Calculated properties

crystal	space group	experimental value	theory	bulk modulus [GPa]
HfScN2	P4/mmm	-	DFT (r2SCAN)	252
ZnRh2B2	I4/mmm	-	DFT (r2SCAN)	214
ordered Hf0.5Ti0.5Fe2	F-43m	-	DFT (r2SCAN)	151
In4CuCa5	P4/mmm	-	DFT (r2SCAN)	38
PbMo2O11Se2	P-1	-	r2SCAN+rVV10	42
Ba4MgSi2N6	Fddd	-	DFT (r2SCAN)	81
Ni3MoO10Te2	P212121	-	r2SCAN+U	54
Fe3MnW2	P63/mmc	-	DFT (r2SCAN)	224
Zn4LaCa	Imm2	-	DFT (r2SCAN)	50
SrZn2As2	P-3m1	-	DFT (r2SCAN)	62
C24H18CuN2O8	P-1	-	r2SCAN+rVV10	19
copper(I) perrhenate (CuReO4)	Fd-3m	CuReO4 (I41cd): bulk modulus 26 GPa (295 K, synchrotron X-ray diffraction in a diamond anvil cell with helium)	r2SCAN+U	75
Ga3Ti10Sb3	P-62m	-	DFT (r2SCAN)	123
NdCo2Si2	I4/mmm	-	DFT (r2SCAN)	141
Mg2Pd3Ti2O12	P2/m	-	r2SCAN+U	72
GdSI	Pmmn	-	r2SCAN+rVV10	21